Computed values

When Sc2Zn [Cmcm, No. 63] is calculated with r2SCAN, the magnetic moment is 0.00 μB per atom.
When cubic SrO(100)/orthorhombic BiInO3(110) is calculated with r2SCAN+rVV10 with HSE06 band edges, the valence-band edge of the film above that of the substrate is 0.27 eV.
We ran PBEsol on MgCoNi3O8 [R-3m, No. 166] (-1.5% equibiaxial strain in (11-20)) and found that its DOS near E_F (about ±0.4 eV) is 0.658 states/eV per atom, its total energy per atom referenced to zero strain is 3.163 meV per atom and its half-trace of the in-plane stress tensor (compression negative) is -3.447 GPa.
We ran r2SCAN on Sr2MgIr3Ga4 [P-4m2, No. 115] and found that its shear modulus μ is 28.6 GPa, its tensile modulus is 78.3 GPa, its Poisson coefficient is 0.37, its crystallographic density D_x is 8.86 g/cm^3, its modulus of hydrostatic compression is 99.2 GPa and its A_U is 0.64.
When holes in CuBeGaSe3 [Cm, No. 8] is calculated with HSE06 with spin–orbit coupling, the highest power factor normalised by the relaxation time at 300 K is 13 ×10¹⁰ W/(m K² s), the highest power factor normalised by the relaxation time at 600 K is 24 ×10¹⁰ W/(m K² s) and the highest power factor normalised by the relaxation time at 900 K is 33 ×10¹⁰ W/(m K² s).
When a F-for-S substitution in AgAlP2S6 [Fdd2, No. 43] (Wyckoff site 16b, x = 0.03, y = 0.27, z = 0.66) is calculated with HSE06, the (+1/-1) defect level above the top of the valence band is 1.42 eV and the (+1/-1) defect level below the bottom of the conduction band is 1.74 eV.
We ran PBEsol on LiK2BiF6 [R-3] and found that its lowest Γ-point phonon frequency excluding acoustic modes (imaginary reported as negative) is -25.74 cm-1, its relative permittivity ε_r (electronic contribution, averaged over directions) is 2.421, its directionally averaged long-wavelength refractive index is 1.556 and its birefringence n_∥ − n_⊥ relative to the optic axis is -0.019.
When As2S3 [C2/m, No. 12] is calculated with r2SCAN+rVV10, the cell volume per atom is 21.8 A^3/atom. In the lab, As2S3 (P21/c) shows a volume of 23.14 Å³/atom (diffraction).
We ran r2SCAN on ZnZrTe2 [Amm2, No. 38] and found that its spectral position of the reflectivity minimum is 570 nm and its reflectance at the local minimum of the reflection spectrum is 39 %.
We ran PET-OMAD-S (machine-learned potential) on ordered CdCuS1.75Se0.25 [P3m1, No. 156] and found that its polycrystalline shear modulus in the Voigt-Reuss-Hill approximation is 14.00 GPa, its Young's modulus (Voigt–Reuss–Hill average) is 39.31 GPa, its elastic modulus C11 is 84.73 GPa, its elastic modulus C12 is 58.75 GPa, its elastic modulus C13 is 53.58 GPa and its elastic modulus C33 is 116.7 GPa.
When the (210) surface of MnAuSn [F-43m] is calculated with r2SCAN, the E_surf is 1.11 J/m².
When a (111)-oriented ordered W0.25Mo0.75 surface [Fm-3m, No. 225] (half a layer of Mo termination above Mo and W) is calculated with r2SCAN, the average surface stress (f_xx + f_yy)/2 (positive in tension) is 2.3 N/m.
We ran r2SCAN on MnCu3 [Pm-3m, No. 221] and found that its average vacancy-set energy is 1.16 eV.
When GaSn [Cmcm] is calculated with r2SCAN, the DOS at the Fermi level is 0.44 per eV per atom.
We ran r2SCAN on Sr2InPuO6 [P21/c] and found that its convex hull distance ΔE_hull is 1 meV per atom, its cohesive energy is 5.49 eV/atom, its crystallographic density D_x is 7.19 g/cm^3 and its heat of formation with spin-orbit effects included is -2.903 eV/atom.
When CaMnSbO6 [P-31c] (at 600 K) is calculated with r2SCAN+U (remark: metallic, and in good metals electrons carry most of the heat; the lattice part leaves out scattering by electrons, so may be too high), the single-grain lattice thermal conductivity κ_l (a axis, 100 nm grain) is 2.5 W m-1 K-1, the phonon thermal conductivity in the b direction inside one 100 nm grain is 2.5 W m-1 K-1 and the lattice thermal conductivity κ_L of an individual 100 nm crystallite along the c axis is 1.1 W m-1 K-1.
We ran r2SCAN shifted to the HSE06 gap on SrLaCuSbO6 [Pc, No. 7] and found that its n_∞ is 1.98, its ε_∞ is 3.92, its refractive index at 589 nm is 2.02, its double refraction at long wavelengths is 0.069, its Δn(589 nm) is 0.084 and its V_d is 31.
When Ti2AgC [P63/mmc] is calculated with r2SCAN, the ρλ figure of merit along the worst transport axis is 24.3 ×10⁻¹⁶ Ω m² and the degree of transport spin polarisation is 7 %.
When LiCaSb [P4/nmm, No. 129] is calculated with HSE06, the calculated minimum vertical band gap is 1.507 eV.
We ran r2SCAN on MgTi2Pd9 [P4/mmm, No. 123] and found that its R(450 nm) is 62 %, its R(550 nm) is 63 %, its R(633 nm) is 68 % and its R(650 nm) is 67 %.
We ran r2SCAN+rVV10 on Na3PaNp2Se6 [C2/m] and found that its magnetic moment is 0.83 μB per atom.
When VPd4Ag [Pmmm, No. 47] is calculated with r2SCAN, the mean combined spin moment of each V atom and the polarization it induces is 1.55 μ_B.
We ran r2SCAN+rVV10 on gamma-GaSe (600 K) and found that its cubic anharmonic force as a percentage of the harmonic force at classical thermal displacements is 24, its percent 4-phonon contribution to τ⁻¹ of heat-carrying phonons is 18 and its coherences' conductivity κ_C as a percentage of total lattice thermal conductivity is 1.
We ran r2SCAN on SrCoSn3 [I4mm, No. 107] and found that its mean Bader basin volume V_Bader of Sr is 19.7 Å³, its mean Bader basin volume V_Bader of Co is 17.4 Å³ and its mean Bader basin volume V_Bader of Sn is 28.0 Å³.
We ran PBEsol on LaFeO3 [R-3c, No. 167] (parallel spins) and found that its magnetic moment is 0.57 μB per atom. As measured, LaFeO3 (orthorhombic perovskite, Pnma) has a saturation moment per atom of 0.0088 μB (single crystal, in a saturating field, weak ferromagnetic moment of canted antiferromagnet).
We ran PBEsol on Zr4Sc2C3 [C2/m] and found that its DOS near E_F (about ±0.4 eV) is 0.692 states/eV per atom, its polycrystalline shear modulus in the Voigt-Reuss-Hill approximation is 62.40 GPa, its Young's modulus (Voigt–Reuss–Hill average) is 158.1 GPa, its largest normal-mode wavenumber at the simulation cell's Brillouin-zone center is 579.6 cm-1, its ΔE_mix vs. R-3m Sc2C and R-3m Zr2C is 0.080 meV per atom and its Poisson's ratio (Voigt–Reuss–Hill average) is 0.267.
We ran r2SCAN on Tl3HSe2O8 [C2/m, No. 12] and found that its magnetic moment is 0.00 μB per atom.
When TaPt12Al3 [P4/mmm] is calculated with PBEsol, the DOS near E_F (about ±0.4 eV) is 0.438 states/eV per atom.
We ran HSE06 with spin–orbit coupling on electrons in YSb3S6 [P21/m] and found that its Seebeck coefficient S at T = 600 K and doping concentration 1e+18 cm⁻³ is -549 μV/K, its Seebeck coefficient S at T = 600 K and doping concentration 1e+19 cm⁻³ is -351 μV/K, its Seebeck coefficient S at T = 600 K and doping concentration 1e+20 cm⁻³ is -156 μV/K and its Seebeck coefficient S at T = 600 K and doping concentration 1e+21 cm⁻³ is -37 μV/K.
When Mn2FePd3Ni3 [R32, No. 155] is calculated with MACE-MPA-0 (machine-learned potential) (remark: not the ground state), the S-wave velocity of the polycrystalline material is 2.504 km s⁻¹ and the Debye temperature Θ_D from the average sound velocity is 350.8 K.
When RbCu2VS4 [Ama2, No. 40] is calculated with r2SCAN, the E_f is -0.98 eV/atom.
When ZnFeF4 [Cmmm, No. 65] is calculated with HSE06, the calculated E_g is 2.84 eV.